Calculated properties

r2SCAN run on RuCoYP₂ (I4̄m2, No. 119) finished: computed band gap = 0.00 eV
r²SCAN with HSE06 band edges run on LaOS (Cmce, No. 64) (remark: only lower bounds) finished: p type limit above valence band = -0.66 eV, n type limit below conduction band = 0.91 eV
r2SCAN run on Hf2Cu on Ge(110) finished: interface energy = -0.34 J/m²
HSE06 run on GaAu₂NiO₄ (P3̄m1, No. 164) finished: sizes of the largest moments within atomic spheres (Ni) = 1.45 μB
r2SCAN run on Mn₈Ta₃Si (P3m1, No. 156) finished: magnetic moment = 0.00 μB/atom
r2SCAN run on Rh₈Ni₃ (C2/m, No. 12) finished: resistivity times mean free path along worst axis = 11.5 ×10⁻¹⁶ Ω m²
vdW-DF-C09 run on MnKRbF₆ (F4̄3m, No. 216) finished: computed band gap = 2.42 eV
r²SCAN+rVV10 run on Sn₂Bi₂Te₅ (P3̄m1, No. 164) finished: electrons per atom (filled shells, Bi 6s) = 2.0, band centre from the valence band top (filled shells, Bi 6s) = -11.16 eV, electrons per atom (filled shells, Bi 6p) = 2.6, electrons per atom (filled shells, Sn 5s) = 1.9, band centre from the valence band top (filled shells, Sn 5s) = -6.17 eV, electrons per atom (filled shells, Sn 5p) = 2.0
HSE06 run on Ga₂CdSe₃S (P1, No. 1) finished: computed least direct gap = 2.62 eV, computed band gap with spin-orbit coupling = 2.52 eV
r2SCAN run on ordered In₀.₈Al₀.₂Sb (Imm2, No. 44) finished: hole mass (harmonic mean over directions) = 0.067 m_e
r2SCAN run on BiGaSc₄N (Cmcm, No. 63) finished: mean Bader charge (Sc) = 1.50 e, mean Bader charge (Ga) = -2.12 e, mean Bader charge (Bi) = -1.85 e, mean Bader charge (N) = -2.02 e
HSE06 with spin–orbit coupling run on In₂Ba₇Se₆F₈ (C2/m, No. 12), free carriers (electrons) finished: Seebeck coefficient at 600 K (doping 1e+18 per cm³) = -515 μV/K, Seebeck coefficient at 600 K (doping 1e+19 per cm³) = -319 μV/K, Seebeck coefficient at 600 K (doping 1e+20 per cm³) = -135 μV/K
PET-MAD-S 1.6 (machine-learned potential) run on Be₅Cd₃Te₈ (R3m, No. 160) finished: shear modulus (Hill average) = 23.72 GPa, Young's modulus (Hill average) = 60.79 GPa, elastic constant C11 = 77.27 GPa, elastic constant C12 = 26.51 GPa, elastic constant C13 = 26.65 GPa, elastic constant C33 = 107.3 GPa
r2SCAN run on Be2GeO4 (I-42d) finished: bulk modulus = 186 GPa
r2SCAN run on ZrCuIn2 (P4/mmm) finished: nearest neighbours (Cu–In) = 3.00 Å, nearest neighbours (Zr–In) = 3.00 Å
r2SCAN run on V4AlSiC2 (P-6m2) (remark: metallic, and in good metals electrons carry most of the heat) finished: bulk over shear modulus = 1.48, longitudinal sound speed = 8.60 km/s, transverse sound speed = 5.12 km/s, mean sound speed = 5.67 km/s, Debye temperature = 748 K, minimum lattice thermal conductivity = 2.1 W/(m K)
r2SCAN run on corundum-type In₂S₃, +1% (101̄0) biaxial strain, out-of-plane dimension fixed (remark: without LO-TO splitting) finished: highest zone-center phonon = 329 cm-1 [experimental value: unstrained In2S3 (beta, I41/amd): highest zone-centre phonon 368 cm⁻¹ (300 K, Raman)]
r²SCAN+rVV10 run on NiVTe4 (C2/m) finished: exfoliation energy = 26.7 meV/Å², exfoliation energy = 112 meV/atom, exfoliation energy without relaxing the layer = 32.6 meV/Å², exfoliation energy from a better stacking = 28.6 meV/Å², layer states at Fermi level = 0.53 per eV per atom
Stillinger-Weber (force field) run on Zn₂Hg₅Se₇ (I4̄m2, No. 119) finished: volume = 26.5 Å³/atom
r2SCAN run on Rb₂PtC₄N₄ (Imma, No. 74) finished: elastic constant (C44) = 7.5 GPa, elastic constant (C55) = 3.4 GPa, elastic constant (C66) = 2.5 GPa
r²SCAN with spin–orbit coupling run on AuNiV₃ (I4mm, No. 107) finished: orbital moments (spins along c, Ni) = 0.010 μB, orbital moments (spins along [110], Ni) = 0.008 μB
r2SCAN run on ordered Mg₇In₀.₅Al₀.₅ (P4/mmm, No. 123) finished: interband ε2 (3 eV) = 3.2, interband ε2 (5 eV) = 0.64
PET-MAD-S 1.6 (machine-learned potential) run on V₂S₃ (R3̄c, No. 167), under 4 GPa pressure finished: lowest optical phonon at the zone centre (negative if imaginary) = 161.6 cm⁻¹
r2SCAN run on LaRhZn4 (F-43m) finished: volume = 16.8 Å³/atom
r2SCAN run on Be₂K₂O₃ (P2₁/c, No. 14) finished: hole mass (at 2° from c) = 1.2 m_e, hole mass (along b) = 3.6 m_e, hole mass (at 2° from the normal to the bc plane) = 5.7 m_e
r2SCAN run on Mo₂BiS₂ (P2₁/m, No. 11) finished: interband ε2 (0.5 eV) = 10, interband ε2 (0.75 eV) = 11, interband ε2 (1 eV) = 12, interband ε2 (1.25 eV) = 7.4, interband ε2 (1.5 eV) = 8.2, interband ε2 (2 eV) = 11
r²SCAN with spin–orbit coupling run on Rh₃FeV₂ (Cmmm, No. 65) finished: orbital moments (spins along b, V) = -0.016 μB, orbital moments (spins along c, V) = -0.008 μB
r2SCAN run on BaCm₂F₈ (C2/m, No. 12) finished: energy above hull = 20 meV/atom, cohesive energy = 5.76 eV/atom, density = 7.78 g/cm³, net moment = 0.00 μB per formula unit, formation energy with spin-orbit coupling = -4.225 eV/atom
a learned potential, on a structure that the potential relaxed and DFT didn't run on Pt₃Sc₃SiSbTe (P3m1, No. 156) finished: volume by a learned potential, on a structure that it relaxed and DFT didn't = 20.22 Å³ per atom, formation energy by a learned potential, on a structure that it relaxed and DFT didn't = -1.103 eV per atom, energy above rivals by a learned potential, on a structure that it relaxed and DFT didn't = 156 meV per atom
SevenNet-0 (machine-learned potential) run on Mo₆W₂Nb₃Ta (Immm, No. 71) finished: shear modulus (Hill average) = 41.49 GPa, Young's modulus (Hill average) = 117.8 GPa, Poisson's ratio (Hill average) = 0.420, longitudinal speed of sound in a polycrystal = 5.084 km/s, transverse speed of sound in a polycrystal = 1.888 km/s, elastic Debye temperature = 249.7 K
r2SCAN run on BeAg₂SiO₄ (Pca2₁, No. 29) finished: computed band gap = 1.23 eV
r2SCAN run on ZrPdKF₇ (Pnna, No. 52), T/K = 300 finished: lattice thermal conductivity = 0.95 W/(m K), isotopically pure lattice thermal conductivity = 0.96 W/(m K), lattice thermal conductivity in 100 nm grains = 0.92 W/(m K), lattice thermal diffusivity = 0.38 mm²/s, isochoric heat capacity = 2.48 MJ/(m³ K), heat capacity weighted anharmonic linewidth percent of frequency = 7.1